We ran r2SCAN+U on NiSr2PoO6 (No. 87) and found that its V/N is 13 Å3/atom. We ran r2SCAN+rVV10 on beta-AuSe and found that its V/N is 23 Å3/atom. Experimentally, it has a volume of 23.02 Å³/atom (diffraction). We ran LDA on rock-salt ScN (No. 225) and found that its V/N is 11 Å3/atom. Measurements on it find a volume of 11.39 Å³/atom (diffraction). We ran r²SCAN on Ca2Hf3Ta2O13 (P1) and found that its V/N is 12 Å3/atom. When MgCs3H5 (No. 123) is calculated with r²SCAN, the V/N is 22 Å3/atom. Measurements on MgCs3H5 (I4/mcm) find a volume of 24.90 Å³/atom (diffraction). We ran PBEsol on palladinite (PdO) and found that its V/N is 12 Å3/atom. In the lab, PdO (P42/mmc) shows a volume of 12.23 Å³/atom (diffraction). When antifluorite Rb2Te (No. 225) is calculated with r2SCAN+D4, the V/N is 52 Å3/atom. When ThTiBr8 (Cm) is calculated with r2SCAN+rVV10, the V/N is 33 Å3/atom. We ran EAM (force field) on Ti (No. 191) (+1% strain applied along the [1-100] axis) and found that its V/N is 18 Å3/atom. Measurements on unstrained Ti (P63/mmc) find a volume of 17.66 Å³/atom (diffraction). When Ta2VC3 (I4/mmm) (+0.75% biaxial strain in the (001) plane) is calculated with PET-OMat-S (machine-learned potential), the V/N is 11 Å3/atom. When cubic BAs (F-43m) is calculated with revTPSS, the V/N is 14 Å3/atom. In experiments on BAs (F-43m), the volume is 13.63 Å³/atom (diffraction). When InCuPdMn (No. 216) is calculated with r²SCAN, the V/N is 16 Å3/atom. We ran PBEsol on AlPN2 (No. 115) and found that its V/N is 11 Å3/atom. When Ru3MnO8 (C2/m) is calculated with PBE, the V/N is 10 Å3/atom. When Li2MgO2 (No. 164) is calculated with PBE+D4, the V/N is 9 Å3/atom. We ran r2SCAN+rVV10 on ZnAuCa (No. 62) and found that its V/N is 21 Å3/atom. We ran PBE+D3(BJ) on AlGaInAs3 (No. 156) and found that its V/N is 25 Å3/atom. When LiNi2Be (Fm-3m) is calculated with PBEsol, the V/N is 9 Å3/atom. We ran PBE on Ag2Li3NaS3 (No. 40) and found that its V/N is 19 Å3/atom. When HgCd4S2Te3 (No. 8) (biaxially strained by -1% in the (100) plane) is calculated with MACE-MPA-0 (machine-learned potential), the V/N is 32 Å3/atom. We ran r²SCAN on SmMg3Rh2Ag2 (P4/mmm) and found that its V/N is 18 Å3/atom. We ran bond-order (force field) on zinc-blende GaAs (No. 216) (biaxially strained by -1.5% in the (111) plane) and found that its V/N is 22 Å3/atom. When unstrained GaAs (F-43m) is measured, the volume is 22.59 Å³/atom (diffraction). We ran AM05 on HfTaCN (No. 123) and found that its V/N is 11 Å3/atom. We ran r2SCAN+D4 on GaAlCl4 (Pnna) and found that its V/N is 27 Å3/atom.